DFT results

MgGa2GeN4 (I-42m) by r²SCAN+rVV10 => lattice contribution to the thermal conductivity along a at 300 K (Boltzmann transport, r2SCAN functional) 91.58 W/m-K, component of the lattice thermal conductivity tensor along b at 300 K (DFT-r2SCAN, BTE) 91.58 W/m-K, lattice thermal conductivity along [001] at 300 K obtained by solving the BTE with r2SCAN force constants 92.67 W/m-K, MFP below which phonons contribute 50% of κ$_{lat}$ at 300 K (r²SCAN, BTE) 308.3 nm, isotopically pure average lattice thermal conductivity at 300 K (r2SCAN, BTE) 100.41 W/m-K, four-phonon scattering fraction for heat-carrying modes at 300 K from the Boltzmann transport equation with r2SCAN 2.4 %
barium strontium telluride BaSrTe$_2$ (#123), absolute temperature 600 K by r²SCAN+rVV10 => phonon frequency below which 50% of the heat is carried for a grain size of 100 nm 54 cm-1, phonon frequency below which 90% of the heat is carried for a grain size of 100 nm 81 cm-1
silver cadmium indium chloride AgCdInCl$_6$ (#163) by r²SCAN+rVV10 => convex hull distance ΔE$_{hull}$ 5 meV atom⁻¹, E$_{coh}$ 2.94 eV atom⁻¹, ρ 4.15 g/cc
barium niobium oxide BaNb$_2$O$_6$ (#55) by HSE => theoretical bandgap energy 4.08 eV; vs expt.: BaNb2O6 (C2221): band gap = 3.84 eV (powder, diffuse reflectance)